formula  space group  theory  result  observed
TiCu3Au4  Pmma  DFT (r2SCAN)  Vzz at the Ti nucleus -0.07 ×10²¹ V/m²; magnitude of CQ(Ti) 0.421 MHz; highest pure quadrupole resonance frequency of titanium 0.090 MHz  -
In2WO6  Pnnm  DFT (r2SCAN)  Vzz at the In nucleus -4.35 ×10²¹ V/m²; asymmetry parameter of the electric field gradient at In 0.38; magnitude of CQ(In) 81.1 MHz; highest pure quadrupole resonance frequency of indium 13.4 MHz; Vzz at the W nucleus -25.4 ×10²¹ V/m²; asymmetry parameter of the electric field gradient at W 0.31  -
In3SCl7  P3m1  r2SCAN+rVV10  Vzz at the In nucleus -3.32 ×10²¹ V/m²; asymmetry parameter of the electric field gradient at In 0.19; magnitude of CQ(In) 62.0 MHz; highest pure quadrupole resonance frequency of indium 10.3 MHz; Vzz at the S nucleus -3.62 ×10²¹ V/m²; asymmetry parameter of the electric field gradient at S 0.00  -
NbFeRuIr  Pmmm  DFT (r2SCAN)  Vzz at the Nb nucleus 1.81 ×10²¹ V/m²; magnitude of CQ(Nb) 14.0 MHz; highest pure quadrupole resonance frequency of niobium 2.33 MHz; Vzz at the Fe nucleus 5.14 ×10²¹ V/m²; asymmetry parameter of the electric field gradient at Fe 0.21  -
Mg14CoMnO16  Pmmm  r2SCAN+U  Vzz at the Co nucleus 10.6 ×10²¹ V/m²; asymmetry parameter of the electric field gradient at Co 0.42; magnitude of CQ(Co) 108 MHz; highest pure quadrupole resonance frequency of cobalt 22.8 MHz; Vzz at the Mn nucleus -1.82 ×10²¹ V/m²; asymmetry parameter of the electric field gradient at Mn 0.09  -
CuRuO3F  P-1  r2SCAN+U  Vzz at the Cu nucleus -13.5 ×10²¹ V/m²; asymmetry parameter of the electric field gradient at Cu 0.16; magnitude of CQ(Cu) 71.7 MHz; highest pure quadrupole resonance frequency of copper 36.0 MHz; Vzz at the Ru nucleus -5.67 ×10²¹ V/m²; asymmetry parameter of the electric field gradient at Ru 0.95  -
Y4PdTe2Se  P2/m  r2SCAN+rVV10  Vzz at the Se nucleus -1.50 ×10²¹ V/m²; asymmetry parameter of the electric field gradient at Se 0.13  -
LaMgB3O7  Cmme  DFT (r2SCAN)  Vzz at the La nucleus -17.0 ×10²¹ V/m²; asymmetry parameter of the electric field gradient at La 0.96; magnitude of CQ(La) 84.7 MHz; highest pure quadrupole resonance frequency of lanthanum 16.3 MHz; Vzz at the Mg nucleus -2.35 ×10²¹ V/m²; asymmetry parameter of the electric field gradient at Mg 0.88  -
Cu4Au3In  Pmma  DFT (r2SCAN)  Vzz at the In nucleus 1.52 ×10²¹ V/m²; asymmetry parameter of the electric field gradient at In 0.23; magnitude of CQ(In) 28.4 MHz; highest pure quadrupole resonance frequency of indium 4.71 MHz  -
FeRhIr4  Pmmm  DFT (r2SCAN)  Vzz at the Fe nucleus -1.15 ×10²¹ V/m²; Vzz at the Rh nucleus 1.36 ×10²¹ V/m²; asymmetry parameter of the electric field gradient at Rh 0.77  -
LiFePO4  Pnma  r2SCAN+U  Vzz at the Li nucleus -0.082 ×10²¹ V/m²; asymmetry parameter of the electric field gradient at Li 0.98; magnitude of CQ(Li) 0.079 MHz; highest pure quadrupole resonance frequency of lithium 0.046 MHz; Vzz at the Fe nucleus 16.9 ×10²¹ V/m²; asymmetry parameter of the electric field gradient at Fe 0.42  field gradient asymmetry 0.77 (for Fe, at 4.2 K, by Mössbauer spectroscopy, on a powder)
La3Cu2Al7  R-3m  DFT (r2SCAN)  Vzz at the Cu nucleus -0.92 ×10²¹ V/m²; asymmetry parameter of the electric field gradient at Cu 0.00; magnitude of CQ(Cu) 4.89 MHz; highest pure quadrupole resonance frequency of copper 2.45 MHz  -